Simulation summary

crystal	space group	system	functional	cell volume per atom [Å^3/atom]	measured
C5 Cr1 Mo2 W2	Pm	Amm2 ordered phase, 25% dissimilar pairs	GGA-PBEsol	9.8	-
1T-NbS2	-	[0001] axis strained uniaxially by -1.5%	rev-vdW-DF2	18.6	-
Hf1 O2	P-3m1	-	r2SCAN meta-GGA	14.6	Hf1 O2 (P21/c): volume 11.53 Å³/atom (diffraction)
C2H3Cl3GaN	Pnma	-	r²SCAN+rVV10	17.9	volume 18.70 Å³/atom (173 K, diffraction)
Ag1 Au2 La1	I4/mmm	-	vdW-DF-C09	21.1	-
TmNiO3 perovskite	P2_1/c	-	r²SCAN+U	10.3	volume 10.44 Å³/atom (diffraction)
Al2 Pd5 Pu1	I4/mmm	-	r2SCAN meta-GGA	16.1	-
Cd1 Hg1 Se6 Zn4	P3m1	-	r2SCAN meta-GGA	24.8	-
Pt12AlSn8Sb3Te12	P1	-	r²SCAN+rVV10	23.0	-
CsOsNbO6	Imma	-	r2SCAN meta-GGA	15.4	-
Al4 Ca1 O7	C2/c	-	r²SCAN+rVV10	12.3	volume 12.32 Å³/atom (diffraction)
S7 Y2 Zr2	Imm2	-	r2SCAN meta-GGA	19.9	-